Computed values

Within r²SCAN, BaSrLaBiO6 in #2 is found to have a static relative permittivity of 21.9.
orthoferrite SmFeO3 in #62 was studied in r²SCAN+U and HSE06, where its static relative permittivity equals 23.9.
Within r²SCAN, YAsO3 in #160 is found to have a static relative permittivity of 7.0.
Ti2ON2 in P1 was studied in r²SCAN, where its static relative permittivity equals 50.0.
LiScSn2O6 in R3 was studied in GGA-PBEsol, where its static relative permittivity equals 14.7.
cation-ordered rock salt lithium orthoniobate was studied in r²SCAN, where its static relative permittivity equals 17.3. In the lab, Li3NbO4 (I-43m) shows a static permittivity of 15.8 (polycrystal, microwave dielectric measurement).
Within r²SCAN and r²SCAN+rVV10, Ag2MgSiSe4 in #121 is found to have a static relative permittivity of 8.5.
Within r²SCAN, yttrium hafnate pyrochlore is found to have a static relative permittivity of 35.9.
Within r²SCAN and r²SCAN+rVV10, CsBrF in #139 is found to have a static relative permittivity of 8.8.
Within r²SCAN+U, In3GaTi2O10 in #4 is found to have a static relative permittivity of 30.4.
Within r²SCAN and r²SCAN+rVV10, Mg2Al2S5 in #164 is found to have a static relative permittivity of 8.6.
Within r²SCAN, MgAlON in #29 is found to have a static relative permittivity of 7.1.